We ran r²SCAN on Al3Au3Sr (space group Pmmn) and found that its heat of formation is -0.64 eV atom⁻¹. We ran r2SCAN+rVV10 on SnSc3Te2 (space group C2/m) and found that its heat of formation is -1.16 eV atom⁻¹. When Mn3KS6 (space group P-3m1) is calculated with r2SCAN+rVV10, the heat of formation is -0.89 eV atom⁻¹. We ran r²SCAN on CaCuAuSn2 (space group P1) and found that its heat of formation is -0.41 eV atom⁻¹. When VTaNb (space group Imma) is calculated with GGA-PBEsol, the heat of formation is 0.07 eV atom⁻¹. When Rb6Ge2O7 (space group P21/c) is calculated with r²SCAN, the heat of formation is -1.84 eV atom⁻¹. We ran r²SCAN on V7Fe9Sb8 (space group F-43m) and found that its heat of formation is -0.07 eV atom⁻¹. We ran r²SCAN on V2In2O7 (space group Fd-3m) and found that its heat of formation is -2.21 eV atom⁻¹. We ran r²SCAN on Hf2AlO3 (space group P-1) and found that its heat of formation is -2.89 eV atom⁻¹. When AcPbTlBr6 (space group P42nm) is calculated with r2SCAN+rVV10, the heat of formation is -1.52 eV atom⁻¹. We ran r²SCAN on InPd4Sr2Si3 (space group P-4m2) and found that its heat of formation is -0.71 eV atom⁻¹. We ran r²SCAN on the random-alloy phase of CoGa0.267Al0.733 (space group Pm-3m) and found that its heat of formation is -0.45 eV atom⁻¹. We ran mBEEF on In2AgCuAu8 (space group Pmmm) (1 + 1 superlattice) (remark: doubtful: it includes the strain energy of another functional's geometry) and found that its heat of formation is -0.10 eV atom⁻¹. We ran r²SCAN on Ga2AgSc6 (space group P42/mnm) and found that its heat of formation is -0.33 eV atom⁻¹. We ran r²SCAN on Sr2CuAu2 (space group Immm) and found that its heat of formation is -0.54 eV atom⁻¹. We ran mBEEF on Ir2ZrSc (space group Cmmm) and found that its heat of formation is -0.95 eV atom⁻¹. We ran r2SCAN+rVV10 on TbHoNCl3 (space group C2/m) and found that its heat of formation is -2.55 eV atom⁻¹. When C8H6N2O (space group P21/c) is calculated with r2SCAN+rVV10, the heat of formation is -0.09 eV atom⁻¹. We ran GGA-PBEsol on Cr2AlC (chromium aluminium carbide) (space group R3m) and found that its heat of formation is -0.22 eV atom⁻¹. When NiCrGe (space group P63/mmc) is calculated with DFT-LDA (remark: not the ground state; doubtful: it includes the strain energy of another functional's geometry), the heat of formation is -0.14 eV atom⁻¹. We ran GGA-PBE on hP12-tungsten diboride (space group P63/mmc) and found that its heat of formation is -0.34 eV atom⁻¹. When WCs3H7 (space group Fmm2) is calculated with r²SCAN, the heat of formation is -0.19 eV atom⁻¹. When AlGa2Sb2P (space group Imm2) is calculated with PET-MAD-S 1.6 (machine-learned potential), the heat of formation is -0.33 eV atom⁻¹. When WNbS3Te (space group Pmm2) is calculated with optB88-vdW (remark: doubtful: it includes the strain energy of another functional's geometry), the heat of formation is -0.86 eV atom⁻¹. We ran PET-MAD-S 1.6 (machine-learned potential) on RbKPdBr4 (space group Pmmm) and found that its heat of formation is -1.47 eV atom⁻¹. We ran r²SCAN on CrTlO4 (space group Pnma) and found that its heat of formation is -1.51 eV atom⁻¹. When InAu3Ag (space group P21/m) is calculated with r²SCAN, the heat of formation is -0.11 eV atom⁻¹. We ran r²SCAN on NiYB4 (space group I4/mmm) and found that its heat of formation is -0.64 eV atom⁻¹. We ran r2SCAN+D4 on B2 rhodium aluminide (space group Pm-3m) and found that its heat of formation is -1.18 eV atom⁻¹. In experiments on it, the formation enthalpy is -212.7 kJ/mol (powder, direct synthesis calorimetry). When Zn2CaBaSi2 (space group P-3m1) is calculated with r²SCAN, the heat of formation is -0.50 eV atom⁻¹. We ran r²SCAN on Ti3FeO6 (space group Cmc21) and found that its heat of formation is -2.82 eV atom⁻¹. When Nb2BaCs2O7 (space group C2/m) is calculated with r²SCAN, the heat of formation is -2.83 eV atom⁻¹.